formula & space group & case & method & remark & result & experiment \\
\hline
Cr$_2$MgRaO$_8$ & P$\bar{3}$m1, trigonal & - & DFT (r2SCAN) & - & formation energy per atom -2.41 eV/atom & - \\
non-crystalline Se$_{0.48}$Te$_{0.3}$As$_{0.11}$S$_{0.11}$ & - & - & r2SCAN+rVV10 & - & volumetric mass density 4.604 g cm⁻³; average coordination number 2.197; mean nearest-neighbour bond distance 2.492 Å & - \\
Nb$_2$YO$_5$N & Pnma, orthorhombic & - & hybrid DFT (HSE06) & - & computed smallest direct gap 3.36 eV & - \\
NbBiO$_4$ & Cmc2$_1$, orthorhombic & +1% [100] uniaxial strain & DFT-PBEsol & - & computed electronic band gap 2.25 eV & unstrained NbBiO4 (phase not stated): band gap 3.5 eV \\
Ba$_2$C & P2$_1$/c, monoclinic & - & DFT (r2SCAN) & - & cell volume per atom 36.0 Å³ per atom & - \\
GaMnFe$_2$ & I4/mmm, tetragonal & - & r2SCAN + SOC & - & net spin magnetization 2.01 T & - \\
Ga$_3$ZnLa & I4mm, tetragonal & - & DFT (r2SCAN) & - & formation energy per atom -0.59 eV/atom & - \\
Te2O5 & P21 & - & r2SCAN+rVV10 & - & highest AO figure of merit for longitudinal acoustic waves 14.20 10⁻¹⁵ s³/kg; Brillouin figure (n⁷p²/ρv)_max 316.8 10⁻⁹ m² s/kg; pressure dependence of the mean index of refraction d⟨n⟩/dP 10.10 10⁻³ per GPa; max. stress optical coefficient (SOC) 16.2 per TPa & - \\
Al$_3$Sr$_3$Ge$_2$SbO$_{14}$ & P321, trigonal & temp. 300 K & DFT (r2SCAN) & - & lattice thermal conductivity along the a axis within a single 100 nm grain 1.8 W m⁻¹ K⁻¹; κ$_L$ along b in a single 100 nm grain 1.8 W m⁻¹ K⁻¹; intragrain lattice thermal conductivity along c for a grain size of 100 nm 2.4 W m⁻¹ K⁻¹ & - \\
GaSe$_2$ & P1, triclinic & temp. 600 K & r2SCAN+rVV10 & - & lattice thermal conductivity κ$_L$ 1.9 W m⁻¹ K⁻¹; κ$_{lat}$ without phonon-isotope scattering 1.9 W m⁻¹ K⁻¹; phonon thermal conductivity for a grain size of 100 nm 1.5 W m⁻¹ K⁻¹; thermal diffusivity α (lattice only) 1.2 mm²/s; isochoric heat capacity per unit volume 1.65 MJ/(m³ K); heat-capacity-weighted anharmonic linewidth (% of frequency) 2.9 & - \\
Al$_2$PtPdBa & P4/nmm, tetragonal & - & DFT (r2SCAN) & - & η of the EFG at Ba 0.00; electric field gradient V$_{zz}$ at Pd 11.5 ×10²¹ V/m²; η of the EFG at Pd 0.00 & - \\
SnCdPb$_3$Te$_5$ & R3m, rhombohedral & - & SG4 & doubtful: the gap is so narrow that the bands may be inverted & hole effective mass (harmonic mean over directions) 0.169 m_e & - \\
BeMgTe$_2$ & I$\bar{4}$2d, tetragonal & temperature: 300 & Boltzmann equation in PET-MAD, on a structure that the potential relaxed and DFT didn't & - & average lattice thermal conductivity at 300 K from the Boltzmann transport equation with a machine-learned potential 17.26 W m⁻¹ K⁻¹; lattice contribution to the thermal conductivity at 300 K, maximum over all directions (Boltzmann transport, machine-learnt potential) 18.04 W m⁻¹ K⁻¹; lowest directional lattice thermal conductivity at 300 K from the Boltzmann transport equation with a machine-learning interatomic potential 15.71 W m⁻¹ K⁻¹; highest-to-lowest directional ratio of lattice thermal conductivity κ$_l$ at 300 K obtained by solving the BTE with a machine learning potential (MLP) 1.15; orientation-averaged phonon thermal conductivity at 300 K excluding phonon-isotope scattering (BTE with MLIP force constants) 19.96 W m⁻¹ K⁻¹; average phonon broadening relative to mode frequency at 300 K from the BTE with a machine-learning force field 0.49 % & - \\
Zn$_3$Pt$_4$MgY$_2$ & P$\bar{4}$m2, tetragonal & - & DFT (r2SCAN) & - & unscreened Drude plasma energy 5.07 eV; lowest of the three principal unscreened plasma energies 4.97 eV; −ε$_1$/ε$_2$ at 633 nm 0.34; solar absorptance α$_s$ (opaque) 36 %; visible light transmission (VLT) through a 10 nm film 31 %; width of the photon-energy range with hyperbolic dispersion 0.00 eV & - \\
Y3Ir2Ga9 & Immm & - & DFT (r2SCAN) & - & real dielectric function ε$_1$(633 nm) 3.0; ε$_2$ at 633 nm 32 & - \\
Al$_5$Fe$_6$Nb & Immm, orthorhombic & - & DFT (r2SCAN) & - & computed electronic band gap 0.00 eV & - \\
Fe5B2As & I4/mcm & - & DFT (r2SCAN) & - & worst-axis resistivity scaling figure of merit ρ$_0$ × λ 34.8 ×10⁻¹⁶ Ω m² & - \\
CuAu$_2$Si & Imm2, orthorhombic & - & DFT (r2SCAN) & metallic, and in good metals electrons carry most of the heat & K/G 4.40; longitudinal sound velocity 3.54 km s⁻¹; speed of sound (transverse waves) 1.48 km s⁻¹; average sound speed v$_{avg}$ 1.67 km s⁻¹; Debye temperature (Θ$_D$) 195 K; glass limit of κ$_{lat}$ 0.56 W m⁻¹ K⁻¹ & - \\
Au$_2$Rb$_6$Se (01$\bar{1}$8) surface & R$\bar{3}$m, rhombohedral & - & r2SCAN+rVV10 & - & workfunction 1.75 eV & - \\
TaSi$_2$ & Fddd, orthorhombic & under +4.5% shear between [100] and [001] & DFT-PBEsol & - & computed electronic band gap 0.00 eV & unstrained TaSi2 (P6422): band gap 0 eV (a metal, no gap) \\
Tl$_3$H$_2$F & I4/mmm, tetragonal & - & hybrid DFT (HSE06) & doubtful: it relaxed to a cell whose proportions differ from the given one's by over 8% & cell volume per atom 25.1 Å³ per atom & - \\
C$_{12}$H$_{20}$N$_{12}$Na$_2$NiO$_{18}$ & P$\bar{1}$, triclinic & - & r2SCAN+rVV10 & - & energy above the convex hull 21 meV/atom; cohesion energy 4.80 eV/atom; ρ$_{calc}$ 2.07 g cm⁻³ & - \\
Sb8Se9 & R-3m & +2% biaxial strain in the (0001) plane & rev-vdW-DF2 & - & E$_{strained}$ − E$_{unstrained}$ 5.333 meV/atom; direction-averaged in-plane stress σ$_{ip}$ (positive for tension) 1.549 GPa & - \\
Cs3CeEr2S6 & C2/m & - & r2SCAN+rVV10 & - & electron effective mass m* 0.53 m_e & - \\
MnNa$_2$SiO$_4$ & Pc, monoclinic & temp. 300 K & r2SCAN+U & - & frequency at which the normalised accumulated lattice thermal conductivity reaches 50% 55 1/cm; frequency at which the normalised accumulated lattice thermal conductivity reaches 90% 136 1/cm & - \\
MgGa2Te4 & I-42m & at 600 K & r2SCAN+rVV10 & - & median velocity of phonons carrying heat along the best-conducting direction 1.4 km s⁻¹; median τ$_{ph}$ (heat carriers, highest-κ direction) 13 ps & - \\
InSbS & C2/m, monoclinic & Cl replacing S (ClS) & DD-RSH-CAM & further charges may be stable & (-1/+1) CTL above the VBM 1.27 eV & - \\
Zn$_2$GeO$_4$ & R$\bar{3}$, rhombohedral & -2% [0001] uniaxial strain & DFT (r2SCAN) & - & cell volume per atom 13.2 Å³ per atom & unstrained Zn2GeO4 (R-3): volume 13.41 Å³/atom (diffraction) \\
TiZrMg & Cmcm, orthorhombic & - & DFT (r2SCAN) & - & plasma frequency ω$_p$ 2.55 eV; √⟨v_F²⟩ 2.81 ×10⁵ m/s; product of electrical resistivity ρ and carrier mean free path λ 24.7 ×10⁻¹⁶ Ω m²; minimum plasma energy ħω_p 1.76 eV; maximum plasma frequency 3.00 eV; ρλ along the most favorable axis 16.7 ×10⁻¹⁶ Ω m² & - \\
Au$_2$PtSc & P4/mmm, tetragonal & lattice parameters set to ScPtPd$_2$ values & SevenNet-0 (machine-learned potential) & - & bulk modulus K 220 GPa & - \\
chernovite (YAsO$_4$) & - & - & DFT (r2SCAN) & - & G 60 GPa; Young's modulus 157 GPa & - \\
MgPbNaCl$_6$ & P$\bar{3}$1c, trigonal & - & hybrid DFT (HSE06) & - & computed smallest direct gap 1.94 eV & - \\